DFT results

We ran r²SCAN+rVV10 on melt-quenched amorphous 70GeO₂-30ZrO₂ (mol%) (remark: a learned potential made the glass; this method failed its lab check; its conductivities tend to be low) and found that its thermal conductivity (Allen-Feldman, 100 K) is 0.388 W/m·K, its thermal conductivity (Allen-Feldman, 150 K) is 0.513 W/m·K, its thermal conductivity (Allen-Feldman, 200 K) is 0.594 W/m·K, its thermal conductivity (Allen-Feldman, 250 K) is 0.652 W/m·K, its thermal conductivity (Allen-Feldman, 400 K) is 0.748 W/m·K and its thermal conductivity (Allen-Feldman, 500 K) is 0.780 W/m·K.
We ran r2SCAN on AgCu3S3 (space group R-3) and found that its ρλ product along the least favorable axis is 26.5 ×10⁻¹⁶ Ω m².
When V6W5Mn (space group Immm) is calculated with r2SCAN, the ρλ product along the least favorable axis is 18.8 ×10⁻¹⁶ Ω m².
When amorphous Si64Al36 oxynitride with 10% N is calculated with r²SCAN with HSE06's shift (remark: a learned potential made the glass), the theoretical Tauc gap is 6.130 eV and the optical constant n at 633 nm is 1.588.
When Zr₆RuN (space group P1̄) is calculated with r2SCAN, the enthalpy of formation is -0.64 eV atom⁻¹.
When TmCoSn (space group Pnma) is calculated with r2SCAN, the N(EF) is 0.54 per eV per atom.
We ran r2SCAN on monoclinic Pr₂SiO₄Te and found that its elastic stiffness constant C44 is 44.2 GPa, its elastic stiffness constant C55 is 29.9 GPa, its elastic stiffness constant C66 is 33.8 GPa, its elastic stiffness constant C15 is 13.5 GPa, its elastic stiffness constant C25 is 3.7 GPa and its elastic stiffness constant C35 is 13.1 GPa.
When Sr₂Cu₂Al (space group R3̄m) (-1.2% equibiaxial strain in (0001)) is calculated with PBEsol (remark: doubtful), the strain-induced change in total energy is 3.252 meV atom⁻¹.
When CsYTe₃O₈ (space group R3̄) is calculated with r²SCANh, the mean atomic volume is 17.3 Å3/atom. Measurements on it find a volume of 17.48 Å³/atom (298 K, diffraction).
We ran HSE06+D3(BJ) on SnPtS₃Se (space group Cm) (+2% uniaxial deformation along [001]) and found that its theoretical E_gap is 1.10 eV.
We ran r2SCAN on Hf₉Ga₂C₆ (space group P3̄1m) and found that its crystal density is 11.52 g/cc, its energy relative to competing phases is 92 meV atom⁻¹, its cohesive energy Ec is 7.25 eV atom⁻¹ and its DOS at the Fermi level is 0.28 per eV per atom.
When Zr₂FeNi₉ (space group P4/mmm) is calculated with MACE-MPA-0 (machine-learned potential), the bulk modulus is 188 GPa.
We ran r2SCAN on Sn₇NbS₁₂ (space group Pm) (remark: the magnetic order is undecided) and found that its magnetization M is 0.05 μB/atom.
When Rb₂NaRhBr₆ (space group P3̄m1) is calculated with optB88-vdW, the mean atomic volume is 32.1 Å3/atom.
When B₇As₃Sb₄ (space group R3) ((0001)-plane biaxial strain: -3.6%, cell clamped out of plane) is calculated with HSE06 (remark: doubtful: two programs disagree under PBEsol), the strain-induced change in total energy is 47.08 meV atom⁻¹.
We ran r²SCAN on a learned potential's paths on O migration by the vacancy mechanism in infinite-layer SrCuO2 (space group P4/mmm) (path: the easiest) and found that its migration barrier is 0.97 eV.
When Sc5RhPd4 (space group P4/mmm) is calculated with r2SCAN, the elastic stiffness constant C11 is 162 GPa, the elastic stiffness constant C12 is 118 GPa, the elastic stiffness constant C13 is 99.4 GPa, the elastic stiffness constant C33 is 184 GPa, the elastic stiffness constant C44 is 46.7 GPa and the elastic stiffness constant C66 is 45.1 GPa.
We ran r2SCAN on CuFe2Rh3S8 (space group R3m) and found that its average partial charge on copper by Bader partitioning is 0.60 e, its average partial charge on iron by Bader partitioning is 1.19 e, its average partial charge on rhodium by Bader partitioning is 0.63 e and its average partial charge on sulfur by Bader partitioning is -0.61 e.
When ZrNb₂Ga₂ (space group P4/mbm) is calculated with r2SCAN, the enthalpy of formation is -0.48 eV atom⁻¹.
When Ca2Mg3Ir (space group P63/mmc) is calculated with PBEsol, the enthalpy of formation is -0.19 eV atom⁻¹.
We ran r²SCAN+rVV10 on Ba₂MgAsP (space group Cmc2₁) and found that its energy above the hull (EAH) is 1 meV atom⁻¹, its cohesive energy Ec is 3.82 eV atom⁻¹ and its crystal density is 4.30 g/cc.
When La₂RuAgN (space group P4/mmm) is calculated with r2SCAN, the elastic stiffness constant C11 is 158 GPa, the elastic stiffness constant C12 is 47.6 GPa, the elastic stiffness constant C13 is 60.7 GPa, the elastic stiffness constant C33 is 319 GPa, the elastic stiffness constant C44 is 27.3 GPa and the elastic stiffness constant C66 is 27.9 GPa.
We ran r²SCAN+U on Rb₂PdPu₃O₁₂ (space group R3̄) and found that its theoretical E_gap is 1.18 eV.
We ran MACE-MPA-0 (machine-learned potential) on AgInOS (space group P21/c) (remark: doubtful) and found that its bulk modulus is 47 GPa.
When Cs₃Fe₂S₄ (space group Pnma) is calculated with r²SCAN+rVV10 and HSE06, the vibrational frequency with the highest IR intensity is 276 cm-1, the intensity of the strongest IR band is 406 km/mol, the total intensity of the IR-active modes is 1484 km/mol and the highest polar LO phonon frequency is 366 cm-1.
We ran r2SCAN on tetragonal As₂O₅ and found that its electron DOS mass mde is 0.40 mₑ, its effective density of states for electrons at T = 300 K is 6.3e+18 cm⁻³, its energy offset of the second conduction band from the first is 2.00 eV, its hole mass is 5.1 mₑ, its DOS effective mass m*_DOS (holes) is 4.5 mₑ and its valence-band effective DOS at 300 K is 2.4e+20 cm⁻³.
We ran HSE06 on the (101̄0) facet of Cd₅ZnS₂Se₄ (space group P31m) (film 6.3 angstroms in thickness) and found that its theoretical direct band gap is 2.744 eV.
When ZrRhGe (space group Pnma) is calculated with r2SCAN, the imaginary part of the interband dielectric function at 3 eV is 16 and the imaginary part of the interband dielectric function at 5 eV is 10.
We ran AM05 on Mg₃Y₂CuAu (space group C2) (chemically ordered, Amm2) and found that its D(E) averaged from about 0.4 eV below to about 0.4 eV above EF is 0.639 states/eV per atom.
We ran r2SCAN on Sr2Ca2SiGe (space group Imma) (+3% biaxial strain in the (001) plane) and found that its effective mass of electrons is 0.34 mₑ.
We ran r2SCAN on CrB-type TaB and found that its excess of occupied over unoccupied states in the immediate vicinity of EF is -20 % and its electronic density of states N(E) just above or just below EF, whichever is smaller is 0.16 per eV per atom.
When Na₄LiI₅ (space group R3̄m) is calculated with GW (G0W0 from r²SCAN), the theoretical direct band gap is 5.983 eV.